Simulation summary

Formula  Symmetry  System  Functional  Volume [Å³/atom]  experiment
LiThON  R-3m  -  r2SCAN  14  -
w-BN  -  under biaxial strain of +0.8% in the (11-20) plane  PBEsol  6  unstrained BN (F-43m): volume = 5.91 Å³/atom (diffraction)
zinc-blende HgTe  -  -  PBEsol  35  volume = 33.85 Å³/atom (diffraction)
AlB2N2P  P3m1  -  PET-OMat-S (machine-learned potential)  10  -
W3Mo  P4/mmm  -  CHGNet 0.3.0 (machine-learned potential)  16  -
Ba3Al4Si  P63mc  -  r2SCAN  28  -
MoB  P-6m2  -  PBEsol  11  MoB (I41/amd): volume = 10.23 Å³/atom (diffraction)
CrO2  Pbcn  -  r²SCAN+U  9  CrO2 (P42/mnm): volume = 9.50 Å³/atom (diffraction)
LiCu2SbS4  I-4  -  HSE06  20  -
LaNi8  R3m  -  r2SCAN  13  -
GaAlBi2  P3m1  -  PET-OMat-S (machine-learned potential)  34  -
LiBaAs  P63/mmc  -  PET-OMAD-S (machine-learned potential)  26  -